Reported measurements

According to lab measurements, SrH4N2 (I41/amd, Z = 4, diffraction) has a unit cell volume of 324 Å³.
According to lab measurements, TlCrO3 (Pnma, Z = 4, 1.5 K, neutron powder diffraction) has a unit cell volume of 218 Å³.
In the laboratory, CsMo3I7 (P-31c, 44 atoms per cell, diffraction) shows a unit cell volume of 1640 Å³.
According to lab measurements, PuSi2 (ThSi2 type, I41/amd, Z = 4, Si-rich) has a unit cell volume of 216 Å³.